Reported measurements

FeBr3 (R-3, at 4.8 K, by neutron diffraction, on a single crystal) | measured | direction of the moments along c
Ce2Sb (I4/mmm, by magnetic susceptibility, on a single crystal) | measured | direction of the moments along c